| Element | First ionization potential (eV) |
|---|---|
| Cd | 8.99 |
| Ta | 7.55 |
| No | 6.63 |
| Sn | 7.34 |